Simulation summary

With r2SCAN, we obtain for TiTaCuAu [P4mm] a real relative permittivity (n² − k²) at 633 nm of 13 and an imaginary relative permittivity (2nk) at 633 nm of 29. With r²SCAN+rVV10, we obtain for Rb3HIBr [C2/m, monoclinic] a distance between the nearest rubidium and hydrogen atoms of 2.77 Å, a distance between the nearest rubidium and bromine atoms of 3.47 Å and a distance between the nearest rubidium and iodine atoms of 3.63 Å. Calculations on RbRhS2 [R3m, rhombohedral] with r²SCAN+rVV10 yield an electron band mass of 0.45 m_0. Calculations on Y5TaNbO12 [C2, monoclinic] with MACE-MPA-0 (machine-learned potential) yield a ΔHf of -3.46 eV/atom. Calculations on SiO2 [P21, monoclinic] with r2SCAN yield an average volume per atom of 15.0 Å³/atom. Experimentally, SiO2 (P3221) has a volume of 13.03 Å³/atom (diffraction). Calculations on EuPd2Cu3 [P6/mmm, hexagonal] with r2SCAN yield a ρλ product along the least favorable axis of 14.6 ×10⁻¹⁶ Ω m² and a degree of spin polarization of the current of -33 %. With r2SCAN, we obtain for ZrTiZn17 [R3m, rhombohedral] a magnitude of CQ(Ti) of 7.96 MHz and a maximum titanium nuclear quadrupole resonance (NQR) frequency of 1.71 MHz. Calculations on the (101) surface of Zn2SnGeAs4 [I-4] (ending in As over Zn and, on the other side, ending in Zn over As and Ge) with r2SCAN yield an average surface energy of 0.84 J m-2 and a mean surface stress (fxx + fyy)/2 (tension positive) of 1.2 N/m. With r2SCAN, we obtain for YPdAl2 [Cmcm, orthorhombic] a bare plasma frequency ωpl of 3.85 eV, a vF,rms of 5.19 ×10⁵ m/s, a ρ0 × λ of 18.5 ×10⁻¹⁶ Ω m², a minimum plasma frequency of 3.06 eV, a maximum plasma energy ħω_p of 4.70 eV and a product of bulk resistivity and mean free path (ρ0λ) along the optimal axis of 12.7 ×10⁻¹⁶ Ω m². Calculations on Ba2SrO3 [Fddd, orthorhombic] with r2SCAN yield an isochoric specific heat capacity (298 K) of 0.338 kJ/(kg K). Calculations on HfFe4Al [F-43m, cubic] (two-up, two-down spin sequence) with PBEsol+SOC yield a magnetization M of 0.00 μB per atom. With r²SCAN+rVV10 shifted to the HSE06 gap, we obtain for Zn2SnSe4 [P-42m] an ordinary index no at 589 nm (E ⊥ c) of 2.96 and a nc(589 nm) of 2.83. Calculations on a random alloy of Hf0.75Zr0.25Se3 [P21/m] with HSE06 yield a calculated energy band gap of 0.98 eV. With r²SCAN+rVV10, we obtain for La4Bi2SbP [P2/m, monoclinic] an absorption cross section per particle volume (C_abs/V) for a small sphere immersed in water, 400 to 700 nm of 11 μm²/μm³ and an absorption cross section per particle volume (C_abs/V) for a small sphere immersed in water, 700 to 1350 nm of 5.3 μm²/μm³. Calculations on Ba3FeO4 [R-3c, rhombohedral] with r²SCAN+U yield a Ba 5p PDOS per atom integrated over occupied states of 5.9, a band center ε_5p − E_VBM of occupied Ba states of -11.45 eV, a Fe 3d PDOS per atom integrated over occupied states of 6.2, a band center ε_3d − E_VBM of occupied Fe states of -3.33 eV, an O 2p PDOS per atom integrated over occupied states of 5.3 and a band center ε_2p − E_VBM of occupied O states of -1.83 eV. Calculations on K2NiCl5 [I4mm, tetragonal] with optPBE-vdW yield a magnetization M of 0.12 μB per atom. Calculations on Hf5Si3/4H-SiC(0001) with r²SCAN with HSE06 band edges (remark: this method failed its lab check) yield an n-type SBH of 0.95 eV and a p-type SBH of 2.18 eV. With r2SCAN, we obtain for CuInGeSe4 [I-4, tetragonal] an average volume per atom of 25.8 Å³/atom. With r²SCAN + SOC, we obtain for CaZn7O8 [P3m1, trigonal] an intrinsic Saa(900 K) of -724 uV/K and an intrinsic Seebeck coefficient along the c axis at 900 K of -730 uV/K. With r2SCAN, we obtain for Mg2MnAl3 [Cmcm, orthorhombic] a magnetization M of 0.00 μB per atom. Calculations on ZrTiSi [I4/mmm, tetragonal] with PBEsol yield a minimum optical phonon frequency ω_min at the Γ point (imaginary modes negative) of 139.5 1/cm, a phonon-limited in-plane resistivity ρab at 300 K of 30.59 μΩ-cm, a phonon-induced electrical resistivity in the c direction at 300 K of 31.60 μΩ-cm, an electron-phonon coupling constant λ of 0.432 and an electronic mean free path at T = 300 K of 4.025 nm. Calculations on PuCo2Si2 [I4/mmm, tetragonal] with r2SCAN yield a magnitude of the spin contribution to the plutonium magnetic moment in the presence of SOC of 4.46 Bohr magnetons. Calculations on Ti2CrGe2 [P4/mbm] with r2SCAN yield a C11 of 239 GPa, a C12 of 60.9 GPa, a C13 of 77.8 GPa, a C33 of 180 GPa, a C44 of 108 GPa and a C66 of 96.9 GPa. With r²SCAN+rVV10, we obtain for ErW(CN)8·4H2O [P4/nmm, tetragonal] (remark: 4f levels left out) an E_above_hull of 390 meV atom⁻¹, a volumetric mass density of 2.53 g/cm^3 and a non-4f contribution to the total magnetic moment of 0.00 μB per formula unit.